Calculated properties

* InScNa₂Br₆ in R3, #146: r2SCAN volume 32 Å³/atom
* Mn2Ga2Si in P-3m1, -1% biaxial strain in the (0001) plane: LDA volume 13 Å³/atom
* RhBa₄AsBr₂ in P2/m, #10: r2SCAN+rVV10 volume 36 Å³/atom
* Pb₃AuPd₁₂ in P4/mmm, #123: r2SCAN volume 17 Å³/atom
* Li₂CsBS₃ in Pnma, #62: r2SCAN+rVV10 volume 23 Å³/atom; vs experiment: volume = 23.10 Å³/atom (diffraction)
* MgYB₁₄ in Imma, #74: r2SCAN volume 8 Å³/atom
* HfPd in Cmcm: r2SCAN volume 18 Å³/atom
* IrRhBa₂Si₂ in P4̄m2, #115: r2SCAN+rVV10 volume 28 Å³/atom
* C15 Ru₂La: LAK volume 21 Å³/atom; vs experiment: volume = 19.10 Å³/atom (diffraction)
* RhPt2Pd in P4/mmm: HSE06 volume 15 Å³/atom
* BiHgAs in Cmcm, #63: r2SCAN+rVV10 volume 26 Å³/atom
* HfSiP₂ in Pm, #6: rVV10 volume 17 Å³/atom